Within MS0, Ag2HgSnS3Se (space group Pm) is found to have a theoretical band gap of 0.0 eV.
La2 Mg1 O2 Se2 (space group P$\bar{4}$m2) was studied in DD-r2SCANH with spin-orbit coupling, where its theoretical band gap equals 4.2 eV.
SnSiSe4 (space group I-42m) was studied in DD-r2SCANH with spin-orbit coupling, where its theoretical band gap equals 1.4 eV.
Within HSE06, MnSb2Se4 (space group C2/m) is found to have a theoretical band gap of 1.4 eV. When it is measured, the band gap is 0.31 eV (powder, infrared diffuse reflectance).
Within HSE06, Ag1 N1 Sr2 (space group Cmcm) is found to have a theoretical band gap of 0.0 eV.
Within HSE06, a random solid solution of ZnSnAs$_{0.5}$P$_{1.5}$ (space group I$\bar{4}$2d) is found to have a theoretical band gap of 1.5 eV.
Within LDA, alpha-KrF2 (space group I4/mmm) is found to have a theoretical band gap of 2.6 eV.
scandium aluminate (space group R32) was studied in DD-PBE0, where its theoretical band gap equals 7.2 eV.
Cr1 Cu1 F6 (space group R$\bar{3}$) was studied in HSE06, where its theoretical band gap equals 1.5 eV.
Within r2SCAN+U, La2 Ni1 O6 Ti1 (space group P2$_1$/c) is found to have a theoretical band gap of 3.5 eV.
A (1 0 0) slab of Ba1 P1 Pd1 (space group I4$_1$md) (4.4 Å film) was studied in HSE06, where its theoretical band gap equals 0.0 eV.
Within HSE06, H2 O4 Rh1 Tl1 (space group P2$_1$) is found to have a theoretical band gap of 1.7 eV.
Within r2SCAN+U, Ca1 K3 Np2 O9 (space group P3m1) is found to have a theoretical band gap of 1.4 eV.
ordered Cs$_{0.5}$Rb$_{0.5}$K$_2$OCl (space group P4/m) was studied in HSE06, where its theoretical band gap equals 1.7 eV.
In1 Sb1 Se4 (space group P2/m) was studied in HSE06, where its theoretical band gap equals 0.0 eV.
Ag3 Bi1 S3 (space group R3c) was studied in r2SCAN, where its theoretical band gap equals 1.1 eV.